BiHgBr5 (space group C2/c)
functional: r²SCAN+rVV10
energy above hull: 72 meV/atom
cohesive energy: 2.15 eV/atom
density: 5.58 g/cm³
formation energy with spin-orbit coupling: -0.573 eV/atom

MgSn5Te6 (space group C2/m)
functional: r²SCAN+rVV10
highest phonon frequency: 181 cm-1
highest longitudinal phonon frequency at gamma: 179 cm-1

Li2MnV(P2O7)2 (space group P1)
functional: r²SCAN+U
magnetisation: 0.27 T

Sc6Ni2Ge (space group Immm)
functional: DFT-r2SCAN
permittivity at 633 nm (ε1): 0.15
permittivity at 633 nm (ε2): 18

BiSc(BO3)2 (space group R-3)
functional: DFT-r2SCAN
volume: 11.4 Å³ per atom

RhGa3 (space group P42/mnm)
functional: LAK
formation energy: -0.41 eV per atom
experiment: formation enthalpy = -179.6 kJ/mol (powder, high-temperature direct synthesis calorimetry)

YTi2Rh2 (space group I4/mmm)
functional: r²SCAN+SOC
remark: doubtful: it includes the strain energy of another functional's geometry
formation energy: -0.72 eV per atom

monoclinic ZrO2 (space group P21/c), nearest-neighbor C_O–Nb_Zr pair
functional: DFT-HSE06
binding energy (positive if they attract) (C_O(+2) + Nb_Zr(+1) → C_O–Nb_Zr(+3)): 0.55 eV
binding energy (positive if they attract) (C_O(-2) + Nb_Zr(+1) → C_O–Nb_Zr(-1)): 1.38 eV
binding energy (positive if they attract) (C_O(-2) + Nb_Zr(0) → C_O–Nb_Zr(-2)): 0.37 eV

SrAlTaO5 (space group C2/c), at T = 300 K
functional: DFT-r2SCAN
cubic forces at classical thermal displacements percent of harmonic: 15
four phonon percent of heat carrying phonons scattering: 9
tunnelling percent of conductivity: 9

RbAgS (space group P63/mmc)
functional: r²SCAN+rVV10
volume: 26.3 Å³ per atom

Tl3La2NpTe6 (space group C2/m)
functional: DFT-HSE06
calculated band gap: 1.32 eV

FrRbAg2Te2 (space group P-3m1), at 1.5 GPa
functional: PET-MAD-S 1.6+D3(BJ) (machine-learned potential)
lowest optical phonon at the zone centre (negative if imaginary): 38.28 cm⁻¹

AgPd2F6 (space group C2/m)
functional: DFT-r2SCAN
magnetisation: 0.077 T

GaPSe3S (space group P1)
functional: r²SCAN+rVV10 and r²SCAN
mean longitudinal polar phonon: 28 meV

Sr2Ir2Ge (space group C2/c)
functional: DFT-r2SCAN
volume: 22.9 Å³ per atom

V3MoO6 (space group R-3), start: HSE06
functional: DFT (HSE06)
band gap of the HSE06 run from which G0W0 starts: 1.67 eV